DFT results

DFT-r2SCAN predicts that GaRhF6 (gallium rhodium fluoride) (space group R-3) has an electron effective mass m* of 2.80 m_e.

PET-OMat-S (machine-learned potential) gives Nb3WB4 (space group Cm) (remark: without LO-TO splitting) a top zone-centre optical mode of 621 1/cm.

r2SCAN+rVV10 predicts that Ca4Bi2O (calcium bismuth oxide) (space group I4/mmm) has a ρ of 5.40 g/cm^3, an E_compound − E_competing phases of -65 meV atom⁻¹ and a cohesive energy of the solid of 4.16 eV/atom.

DFT-r2SCAN gives Y2Ag3ScTe6 (space group C2/m) a r2SCAN-calculated gap in the absence of spin-orbit effects of 0.79 eV.

DFT-r2SCAN predicts that V_Cr⁰ in Ba2CaCr2O6 (barium calcium chromium oxide) (space group I4/mmm) (44 atoms/cell) has a mean outward relaxation of the nearest neighbours around the defect of 0.336 Å and a maximum atomic displacement in the host lattice of 0.403 Å.

DFT-r2SCAN gives the Zr-Ta-Ru compound ZrTa4Ru5 (space group P4/mmm) a bulk resistivity times mean free path along the axis where the product is largest of 18.5 ×10⁻¹⁶ Ω m² and a current spin polarisation P of 0.0 %.

DFT-r2SCAN gives CsCdAlF6 (space group Imma) an electron effective mass m* of 0.61 m_e.

HSE03 gives PdFeTe2 (space group P-3m1) a net magnetic moment μ of 0.7 μB/atom.

In experiments on AuAl2 (Fm-3m), a = 6 Å (face-centred cubic) and the density is 7.71 g/cm³ (fcc, X-ray density from lattice constant). DFT-PBEsol gives purple plague (AuAl2) (space group Fm-3m) a lattice constant a of 6.000 Å, a ρ of 7.715 g/cm^3 and a mean nearest-neighbour distance of 2.598 Å.

As measured, GaPO4 (P3121) has a band gap of 7.1 eV. DFT-HSE06 predicts that quartz-type GaPO4 has a calculated E_gap of 6.7 eV.

r2SCAN with HSE06 band edges gives N_S in stannite-type Ag2ZnSnS4 (optimal growth conditions for forming the defect) a formation energy (EF = Eg/2) of 3.34 eV.

DFT-r2SCAN gives the aluminum antimonide (001)–Y3Ge5 interface an interfacial energy of 0.12 J m-2.

WC predicts that BaSnV2O8 (barium tin vanadium oxide) (space group P-3m1) has a bulk modulus B of 80 GPa.

r2SCAN+rVV10 shifted to the HSE06 gap predicts that C5H4N2O5Sr (space group P21/c) has a direct absorption edge (α = 1 μm⁻¹) of 4.85 eV, a calculated absorption threshold measured from the band-gap energy of 0.10 eV, a direct absorption edge (α = 10 μm⁻¹) of 4.94 eV, a linear absorption coefficient (direct transitions, 589 nm) of 0.00 per μm and a theoretical maximum power conversion efficiency of a 0.5 μm thick solar cell from direct absorption of 0.0 %.

DFT-r2SCAN gives CaPdAl (space group Pnma) a per-atom electron population of the occupied Pd(4d) states of 9.5, an occupied Pd 4d band centre relative to EF of -3.44 eV, a per-atom electron population of the occupied Al(3p) states of 2.5 and an occupied Al 3p band centre relative to EF of -2.47 eV.

DFT-r2SCAN gives BaOCl (space group C2/m) a mean atomic volume of 37 Å^3/atom.